compound  symmetry  theory  compression modulus [GPa]  experiment
NbZr₂  C2/m  r²SCAN  106  -
cubic Sc2O3  Ia-3  MS2  180  bulk modulus 189 GPa (powder, equation of state)
Ta5AuC4  P63/mmc  PBEsol  286  -
CF₂N₂Sr₂  P-3m1  r²SCAN  67  -
CuMgAlSe3  Cm  SevenNet-l3i5 (machine-learned potential)  56  -
Sr4Mg3Zn2  C2/m  PET-OMat-S (machine-learned potential)  20  -
RuSi₂Ti₂  P4/mbm  PET-OMat-S (machine-learned potential)  168  -
AsCoRh  Pnma  r²SCAN  143  -
MoW  P2₁/m  r²SCAN  297  -
AgGaS₅Zn₃  P1  r2SCAN+rVV10  77  -
AgSr₂  Pnnm  MACE-MPA-0 (machine-learned potential)  15  -
CaSeO4  I41/amd  r²SCAN  76  -
N₄OSc₅  Immm  r²SCAN  209  -
Pt2Ta9S6  P-62m  r²SCAN  142  -
Na₆(PO₄)₂·H₂O  C2/c  r²SCAN  53  -
InSb  -  r2SCAN+rVV10  46  bulk modulus 46.9 GPa (298 K, adiabatic)
PtAu2Zn4  Cmmm  r²SCAN  128  -
BeCdHgS₃  Cm  PBEsol  69  -
Ba₂CuGeSi₂  Fmmm  r²SCAN  56  -
MnSe₄Ta₂  C2/m  r²SCAN  81  -
BiS₆Sb₃  P2₁/m  r2SCAN+rVV10  32  -
barium monoferrite (BaFe₂S₄)  -  r²SCAN  31  -
O₆Sn₂Zr  Pnnm  r²SCAN  209  -
TiMo3  Immm  r²SCAN  226  -